{"formula": "Li2CaOsO6", "sg": "P21/c", "xc": "DFT-r2SCAN", "lithium electric field gradient (V_zz) [×10²¹ V/m²]": -0.096, "lithium electric field gradient (EFG) asymmetry parameter": 0.41, "magnitude of C_Q(Li) [MHz]": 0.093, "highest nuclear quadrupole resonance frequency of lithium [MHz]": 0.048, "calcium electric field gradient (V_zz) [×10²¹ V/m²]": 3.94, "calcium electric field gradient (EFG) asymmetry parameter": 0.85}
{"formula": "Ac2 Bi1 S6 Tl3", "sg": "C2/m", "xc": "r2SCAN+rVV10 shifted to the HSE06 gap", "computed blueshift of the absorption onset from the bandgap [eV]": 0.64, "optical absorption edge at 10 μm⁻¹ (direct transitions only) [eV]": 2.84, "α_dir(589 nm) [per μm]": 0.00, "ideal PCE at 0.5 μm absorber thickness (direct transitions only) [%]": 7.8}
{"formula": "Ca1 Mn1 P2 Zn1", "sg": "P2₁/c", "xc": "DFT-r2SCAN", "total magnetic moment per atom [Bohr magnetons per atom]": 0.00}
{"formula": "Bi2 K3 Se6 Y1", "sg": "C2/m", "xc": "r2SCAN+rVV10", "average partial charge on potassium by Bader partitioning [e]": 0.80, "average partial charge on yttrium by Bader partitioning [e]": 1.98, "average partial charge on bismuth by Bader partitioning [e]": 1.20, "average partial charge on selenium by Bader partitioning [e]": -1.13}
{"formula": "Al1 Cu1", "sg": "Cmmm", "xc": "DFT-r2SCAN", "average volume per atom [Å³/atom]": 14.9, "measured": "Al1 Cu1 (C2/m): volume 14.03 Å³/atom (diffraction)"}
{"formula": "Ba1 Bi2 Mg1 Sc1", "sg": "I-4m2", "xc": "r2SCAN+rVV10", "elastic constant C11 [GPa]": 70.0, "elastic constant C12 [GPa]": 25.2, "elastic constant C13 [GPa]": 23.1, "elastic constant C33 [GPa]": 59.7, "elastic constant C44 [GPa]": 13.6, "elastic constant C66 [GPa]": 29.6}
{"formula": "Y2MoSiO8", "sg": "I-4", "case": "electrons", "xc": "r2SCAN with spin–orbit coupling", "(PF/τ)_max (300 K) [×10¹⁰ W/(m K² s)]": 9.3, "(PF/τ)_max (600 K) [×10¹⁰ W/(m K² s)]": 13, "(PF/τ)_max (900 K) [×10¹⁰ W/(m K² s)]": 14}
{"formula": "Co1 S1 Te1", "sg": "P3m1", "case": "nanosheet, 2 layers", "xc": "r2SCAN+rVV10", "energy of cleavage [J m⁻²]": 0.63}
{"formula": "Ag1 Cu1 Rh1 Zn1", "sg": "F-43m", "xc": "DFT-r2SCAN", "lightness (L*)": 77, "CIELAB a*": 5, "color parameter b*": 1, "CIELAB chroma": 5}
{"formula": "ordered Hf₁.₅Zr₀.₅BiAs", "sg": "P3m1", "case": "silicon dopant on an arsenic site (Si_As) (next to 6 Hf), 1 in 8", "xc": "r2SCAN+SOC", "remark": "doubtful: it includes the strain energy of another functional's geometry", "energy of substitution [eV]": 0.67}
{"formula": "Al1 Ni6 Zr1", "sg": "P4/mmm", "xc": "DFT-r2SCAN", "electrical resistivity at 300 K [μΩ-cm]": 18.0}
{"formula": "Cd1 Li1 Pt1 V1", "sg": "F-43m", "xc": "optB88-vdW", "bulk modulus B [GPa]": 127}
{"formula": "Cmcm TiSi2(021) on F-43m BN(110)", "xc": "r2SCAN+rVV10", "remark": "this method failed a lab check: work of separation", "work of separation per unit area [J m⁻²]": 1.12}
{"formula": "Ag4 Al5 Cu1 Sr2", "sg": "Amm2", "xc": "DFT-r2SCAN", "Re ε_r at 633 nm wavelength": -3.7, "imaginary part of the dielectric function at 633 nm": 25}
{"formula": "ordered CaTe₀.₈S₀.₂", "sg": "Immm", "case": "holes", "xc": "r2SCAN with spin–orbit coupling", "maximum power factor per unit relaxation time (PF/τ) for Seebeck magnitudes ≥ 100 μV/K at 300 K [×10¹⁰ W/(m K² s)]": 2.7}
{"formula": "Cu4 Pd3 Pt1", "sg": "Im-3m", "xc": "DFT-r2SCAN", "ΔH_mix relative to PdCu (Pm-3m) and PtCu (Pm-3m) [meV/atom]": -10.70}
{"formula": "At1 N1 Zr1", "sg": "Pmmn", "xc": "r2SCAN+D3(BJ)", "hole eff. mass (directional harmonic avg.) [m0]": 0.312, "Hill shear modulus [GPa]": 26.94, "E_VRH [GPa]": 66.42, "Hill-averaged Poisson ratio": 0.233}
{"formula": "Ba2 Nb1 O6 V1", "sg": "I4/mmm", "xc": "r2SCAN+U", "average frequency weighted by the Ba partial VDOS [cm-1]": 112, "average frequency weighted by the Nb partial VDOS [cm-1]": 253, "average frequency weighted by the V partial VDOS [cm-1]": 280, "average frequency weighted by the O partial VDOS [cm-1]": 396}
{"formula": "Ge(110) on cubic CdS(110)", "xc": "r2SCAN+rVV10 with HSE06 band edges", "VBO (film − the substrate) [eV]": 1.82, "CBO (film − the substrate) [eV]": 0.38, "measured": "the interface of Ge with CdS: valence band offset 1.73 eV (Ge's edge is the higher), conduction band offset 0 eV (in size, amorphous Ge on cleaved CdS, photoemission)"}
{"formula": "Al2 Ga2 La1 Y1", "sg": "P-3m1", "case": "neutral aluminum vacancy (V_Al), 24-atom cell, from the pure elements", "xc": "DFT-PBEsol", "energy of formation [eV]": 1.59}
{"formula": "K2 O3 S1 W1", "sg": "C2/m", "xc": "DFT-r2SCAN", "remark": "elastically unstable", "elastic constant C46 [GPa]": -4.3}
{"formula": "O2 S3 Sb2 Sr2", "sg": "C2/m", "xc": "r2SCAN shifted to the HSE06 gap", "computed blueshift of the absorption onset from the bandgap [eV]": 0.13, "optical absorption edge at 10 μm⁻¹ (direct transitions only) [eV]": 2.51, "α_dir(589 nm) [per μm]": 5.0, "ideal PCE at 0.5 μm absorber thickness (direct transitions only) [%]": 24.7}
{"formula": "ZnTiO₃(10-14) on MgWO₄(110)", "xc": "r2SCAN+rVV10 with HSE06 band edges", "VBO (film − the substrate) [eV]": 0.783, "CBO (film − the substrate) [eV]": 0.730}
{"formula": "LaSc3Ag2", "sg": "P4/mmm", "xc": "DFT-r2SCAN", "interband ε_2 at 3 eV": 8.1, "interband ε_2 at 5 eV": 5.5}